Formula & Space group & System & Functional & Remark & Result & lab value \\
\hline
α-Zn2V2O7 & C2/c & V and Zn on each other's sites, charge: 0 & r2SCAN & - & energy cost of swapping two nearby atoms 2.95 eV & - \\
Ti2MgO4 & Cmcm & ε_biax = +3% in the (001) plane, all other strains zero & r2SCAN & - & density of states within about 0.4 eV of the Fermi energy 0.470 states/eV per atom; energy relative to the unstrained structure 24.91 meV/atom; average in-plane stress (tensile positive) 13.14 GPa & - \\
AmLaBr4 & C2/c & - & r2SCAN+rVV10 & - & conduction-band effective mass 1.80 m_e & - \\
Fm-3m ZrN(100) on P-6m2 NbN(10-10) & - & - & r2SCAN+rVV10 & - & interfacial work of separation 2.27 J m⁻²; minimum interfacial distance 2.26 angstrom; ΔΦ (ZrN relative to NbN) -3.39 eV & - \\
non-crystalline Ge8Te60S32 & - & - & r2SCAN+rVV10 & a learned potential made the glass & harmonic phonon specific heat at 500 K 0.263 J g⁻¹ K⁻¹; harmonic phonon specific heat at 600 K 0.265 J g⁻¹ K⁻¹ & - \\
Al2InNi3 & P4/mmm & - & r2SCAN & metallic, and in good metals electrons carry most of the heat & electronic thermal conductivity LσT at room temperature (Wiedemann–Franz) 110 W/m·K; B/G 2.22; longitudinal speed of sound 5.86 km/s; transverse sound velocity 3.11 km/s; mean sound velocity v_m 3.47 km/s; θ_Debye 441 K; theoretical minimum κ_L 1.2 W/m·K & - \\
WN(0001)/GdGaO3(100) stack & - & - & r2SCAN+rVV10 & this method failed a lab check: work of separation & interfacial work of separation 2.63 J m⁻² & - \\
Pd5Y3Si & Imma & - & r2SCAN & - & PDOS(E_F) of yttrium 4d orbitals per eV per atom of Y 0.58; PDOS(E_F) of palladium 4d orbitals per eV per atom of Pd 0.14; PDOS(E_F) of silicon 3p orbitals per eV per atom of Si 0.43 & - \\
AlAuS2 & C2/c & (001) facet, 11.7 Å thick film & HSE12s & - & surface ionization potential 6.28 eV & - \\
Ca5AgO6 & C2/m & - & r2SCAN & - & critical temperature for antiferromagnetic order 5.5 K; MFA critical temperature T_c 7.5 K; Curie–Weiss θ -4.0 K; spin wave (SW) bandwidth W_SW 4.8 meV; spin-wave velocity along the fastest direction 2.8 km/s; minimum spin-wave velocity 0.97 km/s & - \\
InGaZnO4 & P2/m & Hf on In's site next to a vacancy of Zn, an ordered alloy & HSE06 & - & complex binding energy (E_F = E_v + E_g/2, positive = bound) 0.92 eV; complex binding energy (n-type limit, E_F = E_c, positive = bound) 0.92 eV & - \\
amorphous La50Hf36Bi14 oxide & - & - & r2SCAN+rVV10 & a learned potential made the glass & mean Born charge of Bi 3.84 e; mean Born charge of Hf 4.80 e; mean Born charge of La 4.19 e; mean Born charge of O -2.60 e & - \\
Rh2CrTe4 & C2/m & - & r2SCAN & - & rms atomic displacement of chromium per Cartesian direction at 298 K 0.095 angstrom; rms atomic displacement of rhodium per Cartesian direction at 298 K 0.083 angstrom; rms atomic displacement of tellurium per Cartesian direction at 298 K 0.086 angstrom & - \\
DyCl3 & C2/m & - & r2SCAN & - & ρ_calc 3.49 g cm⁻³; E_compound − E_competing phases -795 meV/atom & density 3.67 g/cm³ (273 K) \\
InBi & P4/nmm & +4.5% biaxial strain in the (100) plane, other dimensions held & PBEsol & doubtful & ⟨v_F⟩ 6.118 10⁵ m/s & - \\
PuPbNa2F8 & Pmmm & - & r2SCAN & - & closest Pu–F contact distance 2.21 angstrom; closest Na–F contact distance 2.31 angstrom; closest Pb–F contact distance 2.45 angstrom & - \\
2H-ScCuO2 & P63/mmc & -3% uniaxial strain along [1-100], other dimensions held & r2SCAN & - & lowest q = 0 optical phonon frequency ν_opt (minus sign if imaginary) 47.43 1/cm; mean clamped-ion dielectric constant 5.585; zero-frequency electronic refractive index (directional average) 2.363 & - \\
Ni3P(100)/SrTiO3(100) Schottky contact & - & - & r2SCAN+rVV10 with HSE06 band edges & this method failed a lab check: a barrier's change between two metals on one substrate & Φ_Bn 0.436 eV; Φ_Bp 2.90 eV & - \\
LaBi3Se6 & P21/m & La on Bi's site, site 2e at 0.97 0.25 0.69, in the growth that favours it most & r2SCAN+rVV10 with HSE06 band edges & - & defect formation energy E^f for a mid-gap Fermi level 0.07 eV & - \\
SrNi2As2O8 & R-3 & T = 300 K & r2SCAN+U & - & force from third-order IFCs as % of that from second-order IFCs at classical thermal displacements 16; wave-like tunneling share of κ_L in percent 24 & - \\
PtFeMo2 & Pmmm & - & r2SCAN & - & maximum spin moment within an atomic sphere 2.50 μ_B & - \\
Fe2B2O5 & P-1 & - & r2SCAN+U & - & calculated direct gap E_g^dir 3.00 eV & band gap 3.6 eV (absorption edge from diffuse reflectance) \\
Ag4Mg5Ge & P4/mmm & - & r2SCAN & - & average volume per atom 18.2 Å³/atom & - \\
C4H5N3 & C2/c & - & r2SCAN+rVV10 & - & convex hull distance ΔE_hull 179 meV/atom; cohesive energy 4.78 eV atom⁻¹; ρ_calc 1.50 g cm⁻³ & - \\